Computed values

At the DFT-r2SCAN level, La$_{2}$B$_{3}$C$_{2}$ (space group Cmmm) shows an interband contribution to ε$_{2}$ at 0.5 eV of 23, an interband contribution to ε$_{2}$ at 0.75 eV of 10, an interband contribution to ε$_{2}$ at 1 eV of 9.4, an interband contribution to ε$_{2}$ at 1.25 eV of 15, an interband contribution to ε$_{2}$ at 1.5 eV of 14 and an interband contribution to ε$_{2}$ at 2 eV of 10. According to r2SCAN and r2SCAN+rVV10, HgCdTe$_{2}$ (space group Cm) has an ε$_{s}$ of 15.0. According to r2SCAN+U, Cr$_{2}$Ti$_{6}$O$_{15}$ (space group P$\bar{1}$) has an electron effective mass m* of 2.20 m_0. According to DFT-r2SCAN, TlLuBeF$_{6}$ (space group P2$_{1}$/m) has a distance to the convex hull of 0.0 meV/atom, an E$_{coh}$ of 5.31 eV atom⁻¹, a mass density of 6.90 g/cm³ and a ΔE$_{f}$ with SOC of -3.565 eV atom⁻¹. According to DFT-r2SCAN, mercuric telluride (HgTe) (space group P4$_{2}$/mnm) (+1.5% equibiaxial strain in (001)) (remark: without LO-TO splitting) has a highest phonon wavenumber at q = 0 (without LO–TO splitting) of 132 1/cm. When HgTe (zinc blende, F-43m) is measured, the highest zone-centre phonon is 116 cm⁻¹ (film, 1.5 K, resonant Raman scattering). According to DFT-r2SCAN, MgPt4Hg3 (space group I4/mmm) has a ΔE$_{f}$ of -0.25 eV atom⁻¹. At the DFT-r2SCAN level, K2ReF7 (space group C2/c) shows an unsigned on-site spin magnetic moment (Re, w/ SOC) of 0.96 μ_B. According to r2SCAN+rVV10, Na2SnBr5 (space group Cmcm) has a T$_{vis}$ of a 10 nm film of 88 %, an energy width ΔE of the hyperbolic window of 0.56 eV and a mean imaginary dielectric constant ε₂ due to interband transitions at wavelengths of 800 to 2500 nm of 0.14. According to DFT-r2SCAN, aluminum on the hafnium site paired with a hydrogen interstitial in ferroelectric orthorhombic hafnium dioxide has a metastable transition level ε(−/0) measured from the VBM of 4.84 eV and a metastable transition level ε(2−/−) measured from the VBM of 2.44 eV. At the PET-OMAD-S (machine-learned potential) level, Sr$_{2}$CaMg$_{6}$N$_{6}$ (space group P$\bar{3}$1m) shows a ΔE$_{f}$ of -0.84 eV atom⁻¹. According to DFT-r2SCAN, Ba$_{5}$Mg$_{2}$In (space group Pbam) has a (ρλ)_max (worst transport axis) of 112 ×10⁻¹⁶ Ω m². At the r2SCAN+rVV10 level, CaPb4Se5 (space group R-3m) shows a lattice thermal conductivity along the a axis at 300 K from the Boltzmann transport equation with r2SCAN of 1.11 W/(m·K), a κ$_{lat}$,b (300 K, BTE, r2SCAN) of 1.11 W/(m·K), a r2SCAN BTE lattice thermal conductivity along c at 300 K of 1.08 W/(m·K), a r2SCAN BTE mean free path Λ$_{50}$ at 50% thermal conductivity accumulation at 300 K of 8.5 nm, a mean κ$_{lat}$ at 300 K with no phonon–isotope scattering (r2SCAN phonon BTE) of 1.11 W/(m·K) and a four-phonon contribution to the total scattering rate of heat-carrying phonons at 300 K (BTE, r2SCAN) of 12.2 %. At the optB86b-vdW level, aurous cyanide (AuCN) (space group P6mm) shows a minimum optical phonon frequency ω$_{min}$ at the Γ point (imaginary modes negative) of 223.3 1/cm. According to DD-RSH-CAM with spin-orbit coupling, MgCd4Te5 (space group I-4m2) has a theoretical difference between the lowest direct and fundamental band gaps (E$_{dir}$ − E$_{g}$) in DD-RSH-CAM of 0.00 eV. At the DFT-r2SCAN level, CuC$_{2}$N$_{8}$·H$_{2}$O (space group C2/c) shows a nearest-neighbour O–H distance of 0.97 Å, a shortest N–N distance of 1.30 Å, a nearest-neighbour C–N distance of 1.33 Å and a nearest-neighbour Cu–N distance of 1.99 Å. According to rev-vdW-DF2, a neutral zirconium vacancy (next to 4 S and 2 Se) in a sheet of Zr$_{3}$S$_{2}$Se$_{4}$ (supercell of 27 atoms) (remark: doubtful) has an electron affinity (EA) of 4.98 eV. At the DFT (LDA) level, CoPt$_{5}$ (space group C2/m) (under 16 GPa) shows a net magnetic moment μ of 0.49 μB/atom. At the r2SCAN+rVV10 level, NiAl (110)/MoB$_{2}$ (01$\bar{1}$2) (rhombohedral MoB$_{2}$ structure) shows a work of separation (WoS) of 2.88 J/m², a work of adhesion (capped at twice the metal surface energy) of 2.88 J/m² and a separation between the metal and substrate slabs of 1.89 Å. At the r2SCAN with HSE06 band edges level, interstitial Li in 27R-SiC (space group R3m) (in the growth that favours it most) shows a defect formation energy at mid-gap of 1.34 eV. According to r2SCAN+rVV10, demicheleite-(I) (bismuth sulfide iodide) (space group Pnma) has a gravimetric heat capacity at constant volume (298 K) of 0.195 J/g·K. According to DFT-r2SCAN, Hf$_{4}$ZrN$_{4}$ (space group I4/m) has a number of electrons in occupied 5d states per Hf atom of 2.5, an occupied Hf 5d band centre relative to E$_{F}$ of -3.96 eV, a number of electrons in occupied 4d states per Zr atom of 2.9, an occupied Zr 4d band centre relative to E$_{F}$ of -2.58 eV, a number of electrons in occupied 2p states per N atom of 4.1 and an occupied N 2p band centre relative to E$_{F}$ of -5.65 eV. At the DFT-r2SCAN level, Zr$_{2}$VB$_{6}$ (space group P6/mmm) shows a (ρλ)_max (worst transport axis) of 22.2 ×10⁻¹⁶ Ω m². At the DFT-HSE06 level, the (101) facet of chalcopyrite silver indium telluride (Te-terminated, with In, Te and In beneath, from the bulk band edges) shows a surface IP of 5.46 eV. At the DFT-r2SCAN level, LaCu2Sn (space group Pmmn) shows an electric field gradient V$_{zz}$ at La of 1.92 ×10²¹ V/m², an electric field gradient asymmetry η at the lanthanum nucleus of 0.76, a magnitude of C$_{Q}$(La) of 9.58 MHz, a position of the highest-frequency peak in the lanthanum NQR spectrum of 1.93 MHz, an electric field gradient V$_{zz}$ at Cu of 5.29 ×10²¹ V/m² and an electric field gradient asymmetry η at the copper nucleus of 0.18.